Computed values

Compound  Space group  Case  Method  Volume [Å³ per atom]  measured
C10H13Cl3S2Se  #2  -  r2SCAN+rVV10  12.2  -
fcc Ar  -  under 3 GPa  r2SCAN+D3(BJ)  27.2  -
Ba4Mg3Zn  P4/mmm  +2.4% biaxial strain in the (001) plane  PET-MAD-S 1.6 (machine-learned potential)  40.6  -
PdTa2  #140  -  rVV10  18.0  -
TbTe  #225  (110) biaxial strain, ε = -1%  PBEsol  28.7  unstrained TbTe (Fm-3m): volume 28.40 Å³/atom (diffraction)
CsCl-type MgPd  Pm-3m  no spin  r2SCAN  15.7  MgPd (Pm-3m): volume 15.78 Å³/atom (diffraction)
HfMg4  #139  -  r2SCAN  22.0  -
LiO  #12  -  LDA  8.6  LiO (P63/mmc): volume 8.37 Å³/atom (diffraction)
Ca2MnPd3Sb4  P-4m2  -  r2SCAN  22.8  -
Fe3P2Pd  #26  -  r2SCAN  11.8  -
BaO6Ta2  #162  (0001) biaxial strain, ε = +1.6%  BLYP  16.5  -
Sb2Se2Te  #8  -  LDA  27.5  Sb2Se2Te (R3m): volume 28.79 Å³/atom (diffraction)
C2Cl5Pu4  #71  -  r2SCAN  22.5  -
RbTiO2  R-3m  -  LDA  12.5  -
Sr3Ca4Sn4  Immm  -  r2SCAN  34.7  -
BaBr6CeLi  #163  -  r2SCAN+U  36.0  -
BN  #187  -  GFN1-xTB (tight binding)  9.3  BN (F-43m): volume 5.91 Å³/atom (diffraction)
klockmannite CuSe  P63/mmc  -  PBEsol  19.4  volume 19.31 Å³/atom (diffraction)
Ba3CaTe4  #65  (001) biaxial strain, ε = -1%  mBEEF  41.3  -
CaNPtSi  #129  -  PBEsol  15.7  -
Br4SrZn  #88  -  r2SCAN+rVV10  29.5  -
Sr2AgHgBi2  P3m1  2 + 2 superlattice  HSE06  31.9  -
Co3Nb  #194  -  r2SCAN  12.1  -
BiI6KMg  #149  -  PBEsol  43.0  -
In4Ni3PdSr4  #6  (010) biaxial strain, ε = -1%  SevenNet-l3i5 (machine-learned potential)  24.2  -
CNbV  #65  -  PBEsol  12.4  -
Mo3PtS7Te  Pm  +1.2% uniaxial strain along [100]  rev-vdW-DF2  19.9  -
Ca2AlTaO6  P21/c  -  r2SCAN+rVV10  11.0  -
Fe2Ge2La  #139  uniaxially strained by +0.8% along [100]  HSE06  17.1  -
CrOF  P21/c  -  r2SCAN+U  10.4  -
PbSSe4Zn4  #160  -  MACE-MPA-0 (machine-learned potential)  20.6  -
MgSnZr  #62  -  r2SCAN  22.0  -